Simulation summary

crystal & symmetry & system & method & remark & result & experimental value \\
\hline
wurtzite GaN & P6₃mc, hexagonal & silicon dopant on a gallium site paired with the hydrogen interstitial (Si_Ga–Hᵢ) & HSE06 & - & binding energy (positive if they attract) (Si_Ga(+1) + H_i(+1) → Si_Ga–H_i(+2)) -0.36 eV; binding energy (positive if they attract) (Si_Ga(+1) + H_i(-1) → Si_Ga–H_i(0)) 0.67 eV & - \\
amorphous Ta–Si–O (20.1 at.% Ta, 9.9 at.% Si and 70 at.% O) & - & - & r²SCAN+rVV10 & a learned potential made the glass; this method failed its lab check; its conductivities tend to be low & Allen-Feldman thermal conductivity at 300 K 0.601 W/(m K); thermal diffusivity at 300 K 0.303 mm²/s & - \\
CuYTe2 & R3m & - & B3LYP & - & calculated band gap 1.32 eV & CuYTe2 (low-temperature trigonal, P-3m1): band gap = 0.6 eV (ceramic) \\
GeN₄H₁₀F₆ & P2₁/c, monoclinic & - & r²SCAN+rVV10 & - & elastic constant (C44) 20.7 GPa; elastic constant (C55) 24.7 GPa; elastic constant (C66) 17.6 GPa; elastic constant (C15) -10.0 GPa; elastic constant (C25) -0.9 GPa; elastic constant (C35) -2.7 GPa & - \\
Hf2ZrCr3N6 & P-62m & - & r2SCAN & - & formation energy -0.84 eV per atom & - \\
hafnium(0001) bonded to nickel disilicide (111) & - & - & r²SCAN+rVV10 & this method failed its lab check & work of separation 3.58 J/m²; work of adhesion (at most twice the metal's surface energy) 3.58 J/m²; contact angle 49 degrees & - \\
Fm3̄m platinum(100) grown on I4/mmm Sr₂ZnN₂(001) & - & - & r²SCAN+rVV10 & - & shortest distance across 2.11 Å; interface dipole 4.53 eV & - \\
Sr₂AcPaSb₄ & P2/m, monoclinic & - & r²SCAN+rVV10 & - & field gradient Vzz (Ac) 6.40 ×10²¹ V/m²; field gradient's asymmetry (Ac) 0.58 & - \\